Simulation summary

crystal & space group & case & measured & theory & remark & result \\
\hline
BaCuBi & P-6m2 & (11-20) surface, 6.9 Å film & - & GGA-PBEsol & - & calculated energy gap 0.0 eV \\
TiFe₂Si & Fm3̄m, No. 225 & - & TiFe2Si (full Heusler L2_1, Fm-3m): band gap 0.4 eV (film, 300 K, optical absorption) & r²SCAN & - & calculated energy gap 0.8 eV \\
Ta4Rh5As5 & I-4 & - & - & r²SCAN & - & average Bader volume of Ta 14.4 Å³; average Bader volume of Rh 19.1 Å³; average Bader volume of As 21.1 Å³ \\
BaNiO₂ & Cmcm, No. 63 & +1.6% isotropic strain within the (100) plane & - & r²SCAN50 & - & calculated energy gap 6.7 eV \\
ZrTaIr₂ & Amm2, No. 38 & - & - & r²SCAN & - & orbital-resolved DOS at EF for Zr 4d (eV⁻¹ per Zr atom) 0.62; orbital-resolved DOS at EF for Ta 5d (eV⁻¹ per Ta atom) 0.71; orbital-resolved DOS at EF for Ir 5d (eV⁻¹ per Ir atom) 0.26 \\
Ce₂Sb & I4/mmm, No. 139 & - & - & r²SCAN+rVV10 & - & calculated energy gap 0.0 eV \\
FeNi₅ & Cmmm, No. 65 & - & - & r²SCAN & - & logarithmic derivative of the magnetic moment with respect to volume 0.52; bulk modulus 214 GPa \\
RbAlP₂Se₇ & C2, No. 5 & - & - & r²SCAN+rVV10 shifted to the HSE06 gap & - & refractive index at 589 nm normal to the ab plane 2.50; b-axis refractive index at 589 nm 2.72; na(589 nm) 2.86 \\
Mg₁₂Ag₂Ga₅ & C2/m, No. 12 & - & - & r²SCAN & - & formation enthalpy -0.1 eV atom⁻¹ \\
Ba₂CaSnTe₄ & P2/m, No. 10 & - & - & SevenNet-l3i5 (machine-learned potential) & - & frequency of the lowest Γ-point optical mode (negative values denote imaginary frequencies) 21.01 cm-1 \\
Ca₂Cu₂Al & C2/c, No. 15 & - & - & r²SCAN & - & unscreened free-carrier plasma energy ħω_p 3.87 eV; minimum unscreened ħω_p over polarizations 3.08 eV; lowest plasmon frequency 11.53 eV; plasmonic quality factor −ε1/ε2 at 633 nm 1.0; solar energy absorption of an opaque layer 29 %; visible transmittance T_vis at a film thickness of 10 nm 37 % \\
CsSmGeSe₄ & P2₁2₁2₁, No. 19 & - & - & optB88-vdW & - & formation enthalpy -1.2 eV atom⁻¹ \\
Ba₂NbMoO₆ & Fm3̄m, No. 225 & - & - & r²SCAN+U shifted to the HSE06 gap & - & α_dir(589 nm) 0.12 per μm; η_max of an ideal 0.5 μm thick solar cell (direct transitions only) 6.6 % \\
Sr₂LaCu₃O₆ & P4/mmm, No. 123 & - & - & HSE06 & - & calculated energy gap 2.4 eV \\
zinc-blende GaP & F4̄3m, No. 216 & defect pair of a substitutional O impurity at the P site and a substitutional Zn impurity at the Ga site (O_P–Zn_Ga) & - & HSE06 & - & μ_spin(q = 0) 0 μB; μ_spin(q = -2) 0 μB \\
ScHf₂AgN & P4/mmm, No. 123 & - & - & r²SCAN & - & density of states at the Fermi level with spin-orbit coupling 0.35 per eV per atom \\
RuAsP & Pmn2₁, No. 31 & - & - & r²SCAN & - & elastic tensor component C11 296 GPa; elastic tensor component C12 119 GPa; elastic tensor component C13 42.6 GPa; elastic tensor component C22 363 GPa; elastic tensor component C23 110 GPa; elastic tensor component C33 446 GPa \\
La₂InN & P6₃/mmc, No. 194 & - & - & GGA-PBEsol & - & mean atomic volume 25 A^3/atom \\
Ti₂MnRh₂CuAl₂ & P4̄m2, No. 115 & - & - & r²SCAN & - & ħω_p 3.21 eV; rms band velocity at the Fermi level 4.16 ×10⁵ m/s; ρ·λ 20.8 ×10⁻¹⁶ Ω m²; plasma frequency along the direction where it is lowest 2.97 eV; largest principal value of ωp 3.32 eV; figure of merit ρλ along the optimal transport axis 20.1 ×10⁻¹⁶ Ω m² \\
Zn₂SnSiN₄ & I4̄, No. 82 & holes in the valence band & - & r²SCAN + SOC & - & maximum power factor per unit relaxation time (PF/τ) at 300 K 40 ×10¹⁰ W/(m K² s); maximum power factor per unit relaxation time (PF/τ) at 600 K 76 ×10¹⁰ W/(m K² s); maximum power factor per unit relaxation time (PF/τ) at 900 K 88 ×10¹⁰ W/(m K² s) \\
KUS₂ & R3̄m, No. 166 & - & - & r²SCAN+rVV10 & - & average Bader volume of K 20.7 Å³; average Bader volume of U 21.5 Å³; average Bader volume of S 31.9 Å³ \\
LiBa2AlSi2 & Ibam & - & - & r²SCAN & - & absolute value of the nuclear quadrupole coupling constant of barium 23.4 MHz; highest Ba NQR frequency 12.9 MHz; Vzz(Al) 0.80 ×10²¹ V/m²; electric field gradient asymmetry η at the aluminum nucleus 0.77; absolute value of the nuclear quadrupole coupling constant of aluminum 2.83 MHz; highest Al NQR frequency 0.777 MHz \\
Rb₂Pm₂PaS₆ & C2/m, No. 12 & - & - & r²SCAN+rVV10 shifted to the HSE06 gap & 4f levels left out & calculated absorption onset relative to the band gap 0.05 eV; absorption threshold for vertical transitions at α = 10 μm⁻¹ 2.12 eV; α_dir(589 nm) 9.0 per μm; η_max of an ideal 0.5 μm thick solar cell (direct transitions only) 20.6 % \\
ScW₂Mn₉ & C2, No. 5 & - & - & r²SCAN & - & shear modulus 74.6 GPa; elastic modulus 176 GPa; transverse contraction ratio 0.18; mass density 8.70 g cm⁻³; bulk modulus 90.4 GPa; universal anisotropic index 0.04 \\
amorphous Sc₀.₈Ti₀.₂O₁.₆ on top of InP & - & - & - & dielectric-dependent PBE0 & a learned potential made the glass; this method failed its lab check & calculated dielectric film band gap (Eg) 5.537 eV \\
hexagonal MoP & - & +2.4% strain along the [11̄00] axis, no transverse cell relaxation & - & PET-MAD-S 1.6 (machine-learned potential) & - & strain energy per atom 8.688 meV per atom; uniaxial stress (+ tensile, − compressive) 7.864 GPa \\
Mg3V2O8 & R-3m & N on O's site, site 18h at 0.15 0.85 0.58 & - & HSE06 & further charges may be stable & ε(0/-1) − Ev 2.47 eV; Ec − ε(0/-1) 2.51 eV \\
Sr₂Mg₂Sb₃ & C2/m, No. 12 & 300 K & - & r²SCAN+rVV10 & - & intragrain lattice thermal conductivity along a for a grain size of 100 nm 1.4 W/(m K); b-axis lattice thermal conductivity of a single 100 nm grain 2.0 W/(m K); lattice contribution to the thermal conductivity along c within one grain of size 100 nm 1.5 W/(m K) \\
IrTeBr & P3m1, No. 156 & - & - & r²SCAN+D3(BJ) & - & frequency of the lowest Γ-point optical mode (negative values denote imaginary frequencies) 116.0 cm-1; average lattice thermal conductivity at 300 K 14.60 W/(m K); lattice contribution to the thermal conductivity normal to the c axis at 300 K 21.23 W/(m K); c-axis lattice thermal conductivity at 300 K 1.330 W/(m K); average κL at 300 K (isotopically pure) 14.82 W/(m K) \\
SrMn₃(PO₄)₃ & Imma, No. 74 & 300 K & - & r²SCAN+U & - & heat-carrier mean free path (median) 32 nm; median group velocity of heat-carrying phonons 3.1 km s⁻¹; τ_median of heat-conducting phonons 8.3 ps \\
C₂H₅Cu₂N₅O₅S & P2₁/c, No. 14 & - & - & HSE06 & - & highest Cu on-site moment magnitude within atom-centered spheres 0.74 μB \\
Ga₂Ti₅N₃ & R3̄m, No. 166 & - & - & r²SCAN & - & calculated energy gap 0.0 eV \\